What is the first ionization energy of promethium (Pm)? It is 5.58 eV. The measured first ionization energy of samarium (Sm) is 5.64 eV. The first ionization energy of europium (Eu) is 5.67 eV. Tables give the first ionization energy of gadolinium (Gd) as 6.15 eV. For terbium (Tb), the first ionization energy is 5.86 eV. The first ionization energy of dysprosium (Dy) is 5.94 eV. For holmium (Ho), the first ionization energy is 6.02 eV. Tables give the first ionization energy of erbium (Er) as 6.11 eV. The first ionization energy of thulium (Tm) is 6.18 eV. Ytterbium (Yb) has a first ionization energy of 6.25 eV.